Q: What does r2SCAN meta-GGA give for monoclinic Ba₂CoSbO₆ in C2/m?
A: The calculated smallest direct band-gap energy Eg,dir is 0.42 eV.

Task: estimate the HSE06+D3 result for monoclinic HgHCO₃ in C2/m.
Answer: calculated smallest direct band-gap energy Eg,dir 5.01 eV, density ρ 5.17 g/cm3 and formation energy ΔEcp relative to the most competing phases -18 meV atom⁻¹

Task: estimate the r2SCAN meta-GGA result for MgReO3 in R3c.
Answer: calculated smallest direct band-gap energy Eg,dir 1.72 eV

Q: What does HSE06 hybrid DFT give for trigonal Se₂S in P3m1?
A: The calculated smallest direct band-gap energy Eg,dir is 0.99 eV.

Task: estimate the HSE06 hybrid DFT result for β-Si₃N₄.
Answer: calculated smallest direct band-gap energy Eg,dir 6.03 eV and density ρ 3.21 g/cm3
Experimentally, it has a density of 3.2 g/cm³ (ceramic, hot-pressed, >95% Si3N4). Experimentally, Si3N4 (Fd-3m) has a band gap of 5.05 eV.

Q: What does HSE06 hybrid DFT give for Li3NbSe4 in P-43m?
A: The calculated smallest direct band-gap energy Eg,dir is 3.45 eV, the density ρ is 2.88 g/cm3 and the formation energy ΔEcp relative to the most competing phases is 28 meV atom⁻¹.

Q: What does HSE06 hybrid DFT give for orthorhombic CuBeBSe₃ in C222 (non-spin-polarized)?
A: The calculated smallest direct band-gap energy Eg,dir is 2.11 eV and the density ρ is 5.19 g/cm3.

Q: What does HSE06 hybrid DFT give for Cs2CuVS4 in Fddd?
A: The calculated smallest direct band-gap energy Eg,dir is 2.63 eV.